Simulation summary

As measured, YAu2 (I4/mmm) has a formation enthalpy of -253.8 kJ/mol (high-temperature direct synthesis calorimetry). the RPA on formation and cohesion (on r2SCAN's orbitals) gives YAu₂ [#139] a RPA cohesive energy of 4.50 eV/atom and a random-phase-approximation (RPA) formation energy of -0.89 eV/atom.
the RPA on formation and cohesion (on r2SCAN's orbitals) predicts that SrNb₄O₆ [#123] has a RPA cohesive energy of 6.58 eV/atom and a random-phase-approximation (RPA) formation energy of -2.566 eV/atom.
the RPA on formation and cohesion (on r2SCAN's orbitals) gives Mg2NCl [R-3m] a RPA cohesive energy of 3.57 eV/atom and a random-phase-approximation (RPA) formation energy of -1.40 eV/atom.
the RPA on formation and cohesion (on r2SCAN's orbitals) gives Sr₂AsI [#166] a RPA cohesive energy of 3.43 eV/atom.
the RPA on formation and cohesion (on r2SCAN's orbitals) gives Y₂Zr₅O₁₃ [#1] a RPA cohesive energy of 7.28 eV/atom.
the RPA on formation and cohesion (on r2SCAN's orbitals) gives LiCa₂Si₂ [#12] a RPA cohesive energy of 3.11 eV/atom and a random-phase-approximation (RPA) formation energy of -0.412 eV/atom.